Simulation summary

| Compound | Space group | Case | experiment | Method | Remark | Result |
|---|---|---|---|---|---|---|
| NdCdPO | R-3m | - | - | DFT-r2SCAN | - | O 2p orbital occupancy per atom 4.9; band center ε_2p − E_VBM of occupied O states -3.80 eV |
| Ba2Ca2BiSbO | I4mm | - | - | r2SCAN+rVV10 | - | average on-site force constant of Ba 64 N/m; average on-site force constant of Ca 79 N/m; average on-site force constant of Bi 74 N/m; average on-site force constant of Sb 75 N/m; average on-site force constant of O 65 N/m |
| CsNp(PO4)2 | P-3 | - | - | r2SCAN+U | - | theoretical smallest valence-to-conduction band separation at the same k-point 1.81 eV; theoretical Eg (with SOC) 1.46 eV |
| Fe6GaIn | P4/mmm | - | - | DFT-r2SCAN | - | mean atomic volume 13.0 Å³/atom |
| Na2CoSi4O10 | P-1 | - | - | DFT-HSE06 | - | magnitude of the largest Co magnetic moment within atomic spheres 2.60 μB |
| BaAu2S2 | I41/amd | - | - | r2SCAN+rVV10 | - | average on-site force constant of Ba 63 N/m; average on-site force constant of Au 121 N/m; average on-site force constant of S 149 N/m |
| strontium orthogermanate (Sr2GeO4) | P21/c | (10-1)-oriented surface | - | DFT-r2SCAN | - | E_surf 0.81 J/m^2 |
| Ca3CrN4 | Pnma | p-type carriers | - | HSE06+SOC | - | Seebeck coefficient at 600 K and a carrier concentration of 1e+18 cm⁻³ 669 μV/K; Seebeck coefficient at 600 K and a carrier concentration of 1e+19 cm⁻³ 471 μV/K; Seebeck coefficient at 600 K and a carrier concentration of 1e+20 cm⁻³ 276 μV/K; Seebeck coefficient at 600 K and a carrier concentration of 1e+21 cm⁻³ 104 μV/K |
| V3Mn2Al3 | Immm | - | - | DFT-r2SCAN | - | lightness (L*) 76; color coordinate a* -1; color parameter b* 0.00; metric chroma C*ab 1 |
| TiNiZn2 | F-43m | - | - | DFT-r2SCAN | - | avg. Bader charge (Ti) 1.31 e; avg. Bader charge (Ni) -0.88 e; avg. Bader charge (Zn) -0.21 e |
| Cu3NbSeS3 | R3m | T = 600 K | - | DFT-r2SCAN | - | a-axis lattice thermal conductivity 2.1 W/mK; b-axis lattice thermal conductivity 2.1 W/mK; lattice thermal conductivity along [001] 2.3 W/mK |
| chromium monosilicide (CrSi) | P21/c | ε = -3% along [100], all other strain components zero | - | DFT (LDA) | - | DOS within ~0.2 eV of EF 0.617 states/eV per atom |
| Sc6Bi2PS3 | C2/m | - | - | LDA (VWN) | - | DOS within ~0.4 eV of EF 0.461 states/eV per atom |
| Nb3Pd2Cu | P4/mmm | - | - | DFT-r2SCAN | - | Nb-4d N(EF) per eV per Nb atom 0.92; Pd-4d N(EF) per eV per Pd atom 0.22; Cu-3d N(EF) per eV per Cu atom 0.17 |
| CsLiCoBr4 | P21/m | - | - | r2SCAN+U+rVV10 | - | absolute value of the nuclear quadrupole coupling constant of lithium 0.011 MHz; highest NQR transition frequency for Li 0.006 MHz; EFG Vzz (Co) 0.65 ×10²¹ V/m²; (Vxx − Vyy)/Vzz at the Co site 0.97; absolute value of the nuclear quadrupole coupling constant of cobalt 6.65 MHz; highest NQR transition frequency for Co 1.28 MHz |
| manganese ditelluride (MnTe2) | P-3m1 | - | MnTe2 (Pa-3): formation enthalpy = -125 kJ/mol (at 298 K, from electromotive forces at 300–450 K) | rVV10 | - | formation enthalpy -0.17 eV per atom |
| C12H15ClO3 | P-1 | - | - | r2SCAN+rVV10 | - | compression modulus 14 GPa |
| KNa2BN2 | I4/mmm | - | - | G0W0 with the Bethe-Salpeter equation (from r2SCAN) | estimated for the indirect exciton, with the direct one at 3.82 eV | theoretical optical bandgap at the G0W0/BSE level 3.43 eV |
| Ba3In2Ge4 | C2/m | Ga substituting for Ge (next to 3 In), 1 in 12 | - | optB88-vdW | doubtful: it includes the strain energy of another functional's geometry | ΔE_sub 0.19 eV |
| Ba2Bi2S5 | C2/m | - | - | r2SCAN+SOC | The undoped crystal's own electrons and holes change the coefficient by 10 μV/K or more up to 10¹⁸ per cm³ at 900 K, and the second set's often at heavier doping and lower temperature too. Those values hang on the gap, and on giving electrons and holes the same relaxation time. r2SCAN usually makes a gap too narrow. HSE06 gives these bands a gap of 1.28 eV | intrinsic σ/τ along the most conductive axis at 600 K 0.00049 ×10¹⁸ per Ω m s; intrinsic σ/τ along the most conductive axis at 900 K 0.028 ×10¹⁸ per Ω m s; σ/τ (no doping, second principal direction, T = 600 K) 0.00043 ×10¹⁸ per Ω m s; σ/τ (no doping, second principal direction, T = 900 K) 0.026 ×10¹⁸ per Ω m s; intrinsic conductivity per relaxation time σ/τ at 600 K along the least conductive axis 8.4e-05 ×10¹⁸ per Ω m s; intrinsic conductivity per relaxation time σ/τ at 900 K along the least conductive axis 0.0058 ×10¹⁸ per Ω m s |
| Pa-3 CoS2(100) on Fd-3m CoAl2O4(100) | - | - | - | r2SCAN+rVV10 | - | shortest interatomic distance across the interface 1.90 Å; interface dipole Δ -0.58 eV |
| NaTbP2S6 | P-1 | T = 300 K | - | DFT-r2SCAN | - | grain-interior phonon thermal conductivity parallel to a at 100 nm grain size 0.64 W/mK; single-grain lattice thermal conductivity κl (b axis, 100 nm grain) 0.68 W/mK; lattice thermal conductivity along the c axis within a single 100 nm grain 0.76 W/mK |
| K3Ba2NpO6 | C2/m | - | - | r2SCAN+U | - | EFG Vzz (Ba) 18.3 ×10²¹ V/m²; (Vxx − Vyy)/Vzz at the Ba site 0.06; absolute value of the nuclear quadrupole coupling constant of barium 104 MHz; highest NQR transition frequency for Ba 52.1 MHz |
| Ba2HgS3 | Pnma | - | - | r2SCAN+rVV10 | - | electron effective mass 0.34 m₀ |
| Ti13Sn8N7 | R3m | - | - | DFT-r2SCAN | - | mean atomic volume 15.0 Å³/atom |
| Y4GaAl12 | Im-3m | - | - | DFT-r2SCAN | - | theoretical energy band gap 0.00 eV |
| RhInCu2 | Pmm2 | - | - | DFT-HSE06 | - | DOS within ~0.2 eV of EF 0.317 states/eV per atom; Voigt–Reuss–Hill shear modulus 45.20 GPa; isotropic Young's modulus in the Voigt–Reuss–Hill (VRH) scheme 121.3 GPa; Poisson's ratio from the Hill-averaged bulk and shear moduli 0.342; isotropic aggregate VP 4.396 km s⁻¹; shear sound speed (polycrystalline) 2.152 km s⁻¹ |
| In2(CN2)3 | R-3c | (01-12) surface, ending in N over C | - | DFT-r2SCAN | - | E_surf 0.49 J/m^2 |
| BaCaPd2P2 | P-3m1 | - | - | DFT-r2SCAN | - | Ba 5p orbital occupancy per atom 6.0; occupied Ba 5p band center relative to the Fermi level -13.22 eV; Pd 4d orbital occupancy per atom 9.4; occupied Pd 4d band center relative to the Fermi level -3.08 eV; P 3p orbital occupancy per atom 4.3; occupied P 3p band center relative to the Fermi level -2.65 eV |
| La4MgSi3O13 | P63 | - | - | DFT-r2SCAN | - | r²SCAN bandgap excluding SOC 5.22 eV |
| Sc2W4Si3C3 | C2/m | (13-2) surface | - | DFT-r2SCAN | - | electron work function 4.04 eV |
| discandium carbide (Sc2C) | P-31m | - | - | DFT-r2SCAN | - | Sc-3d N(EF) per eV per Sc atom 0.73; C-2p N(EF) per eV per C atom 0.10 |